Laboratory data

Hf (hcp, P63/mmc, 2 atoms per cell, 298 K) by measurement -> cell volume 44.96 Å³
Al2NiO4 (Fd-3m, 56 atoms per cell, powder X-ray diffraction) by measurement -> cell volume 521.2 Å³
UO2 (fcc, Fm-3m, Z = 4, below 31 K) by measurement -> cell volume 162.9 Å³
Co2H6C6N9Cl (Pnma, 96 atoms per cell, 90 K, diffraction) by measurement -> cell volume 1294 Å³